First-principles data

formula	symmetry	case	theory	remark	result	expt.
rhombohedral AgCoSe$_{2}$	#166	-	r²SCAN shifted to the HSE06 gap	-	calculated absorption onset relative to the band gap 1.44 eV; threshold energy for direct absorption of 10 per micrometer 2.11 eV; direct absorption coefficient at 589 nm 9.5 per μm; ideal solar cell efficiency for a 0.5 μm thick absorber with direct absorption only 3.5 %	-
triclinic Na$_{5}$H$_{7}$S$_{4}$O$_{18}$	#2	-	r2SCAN	-	distance between the nearest hydrogen and oxygen atoms 0.97 Å; distance between the nearest sulfur and oxygen atoms 1.44 Å; distance between the nearest sodium and oxygen atoms 2.24 Å	-
tetragonal Mg$_{5}$FeRh$_{6}$	#123	-	r2SCAN	-	mass per unit volume 7.58 g/cm^3; E$_{hull}$ (compound itself excluded from the hull) 2 meV per atom; cohesive energy of the solid 4.27 eV atom⁻¹; D(E$_{F}$) 0.37 per eV per atom	-
hexagonal Sc$_{3}$Pt$_{2}$Sn$_{3}$	#189	-	PBEsol	-	frequency of the lowest Γ-point optical mode (negative values denote imaginary frequencies) 79.51 cm-1	-
monoclinic C$_{15}$H$_{18}$ClNO$_{2}$	#4	-	r²SCAN+rVV10	-	E$_{f}$ -0.20 eV atom⁻¹	-
rhombohedral Ho$_{2}$Tm$_{2}$Ir$_{3}$	#166	-	r2SCAN	-	bulk elastic modulus 116 GPa	-
orthorhombic Cs$_{2}$AuAs	#63	-	HSE06	-	calculated minimum direct energy gap 1.566 eV; hole effective mass (harmonic mean over directions) 0.995 mₑ	-
cubic SrTiO$_{3}$	-	under biaxial strain of -2.4% in the (111) plane	LDA (VWN)	-	calculated E$_{g}$ 1.76 eV	unstrained SrTiO3 (perovskite, Pm-3m): band gap 3.25 eV (ellipsometry)
monoclinic KLaGeS$_{4}$	#4	-	r²SCAN+rVV10	-	distance between the nearest germanium and sulfur atoms 2.18 Å; distance between the nearest lanthanum and sulfur atoms 2.90 Å; distance between the nearest potassium and sulfur atoms 3.21 Å	-
tetragonal Ti$_{5}$MoRh$_{4}$	#123	-	r2SCAN	-	optical dielectric constant (real part, 633 nm) 0.81; dielectric loss factor ε″ at 633 nm wavelength 22	-
amorphous Si79Ti13Al8 oxide	-	-	r²SCAN+rVV10	a learned potential made the glass	vibrational specific heat (harmonic, T = 500 K) 0.946 J g⁻¹ K⁻¹; vibrational specific heat (harmonic, T = 600 K) 1.01 J g⁻¹ K⁻¹	-
BSrO$_{x}$ glass (B:Sr = 63:37)	-	-	r²SCAN+rVV10	a learned potential made the glass	mean Born effective charge of boron 2.09 e; mean Born effective charge of oxygen -1.68 e; mean Born effective charge of strontium 2.45 e	-
cubic VSi	#225	-	HSE06	doubtful: it includes the strain energy of another functional's geometry	E$_{f}$ -0.02 eV atom⁻¹	-
cubic Tl$_{3}$TaS$_{4}$	#217	-	WC	-	mean atomic volume 27.2 Å^3/atom	volume 28.20 Å³/atom (diffraction)
Zr$_{2}$InN(0001) on top of CaO(100)	-	-	r²SCAN+rVV10	this method failed a lab check: work of separation	ideal work of separation (W$_{sep}$) 0.812 J/m^2	-
orthorhombic InTa$_{2}$S$_{4}$	#44	-	r2SCAN	-	average Bader charge of In 0.71 e; average Bader charge of Ta 1.76 e; average Bader charge of S -1.06 e	-
orthorhombic BaLaCuSe$_{3}$	#62	absolute temperature 300 K	r²SCAN+rVV10	-	median speed of heat-carrying phonons along the lowest-κ direction 1.5 km/s; median heat-carrier lifetime in the least thermally conductive direction 15 ps	-
CuAu$_{3}$(111) on top of CdAs$_{2}$(110)	-	-	r²SCAN+rVV10	this method failed a lab check: work of separation	ideal work of separation (W$_{sep}$) 1.13 J/m^2	-
rhombohedral rubidium potassium lutetium bromide RbK2LuBr6	R3	-	PBEsol	without LO-TO splitting	ω$_{max}$(Γ) 164 cm-1	-
monoclinic Sr$_{3}$Ge$_{2}$Si$_{2}$	#12	-	r2SCAN	-	distance between the nearest germanium and silicon atoms 2.41 Å; distance between the nearest strontium and silicon atoms 3.11 Å	-
trigonal Ag$_{2}$InAlO$_{4}$	#164	-	r2SCAN	-	a-axis lattice thermal conductivity at 300 K (r2SCAN, phonon BTE) 14.37 W/mK; lattice thermal conductivity along the b axis at 300 K (BTE, r2SCAN) 14.37 W/mK; lattice thermal conductivity κ$_{L}$ in the c direction at 300 K from the phonon BTE with the r2SCAN functional 18.13 W/mK; phonon mean free path at 50% cumulative lattice thermal conductivity at 300 K (BTE, r2SCAN) 42.2 nm; average lattice thermal conductivity κ$_{L}$ at 300 K without isotope scattering (Boltzmann transport equation, r2SCAN) 15.73 W/mK; four-phonon (4ph) share of scattering among the phonons responsible for heat transport at 300 K from the Peierls–Boltzmann equation in r2SCAN 12.4 %	-
cubic Ba$_{4}$AgTa$_{3}$O$_{12}$	#229	-	r2SCAN	-	bulk elastic modulus 144 GPa	-
hexagonal SrAu$_{2}$Sn	#194	-	r2SCAN	-	interband contribution to ε$_{2}$ at 0.5 eV 36; interband contribution to ε$_{2}$ at 0.75 eV 35; interband contribution to ε$_{2}$ at 1 eV 34; interband contribution to ε$_{2}$ at 1.25 eV 16; interband contribution to ε$_{2}$ at 1.5 eV 9.9; interband contribution to ε$_{2}$ at 2 eV 9.0	-
orthorhombic Fe$_{3}$PtPd$_{2}$	#47	-	r2SCAN	-	density of electronic states g(E) within roughly 0.2 eV on either side of the Fermi level 0.581 states/eV per atom; spin polarization P close to the Fermi level -53.97 %; largest single-site spin moment (m$_{max}$) 3.200 Bohr magnetons	-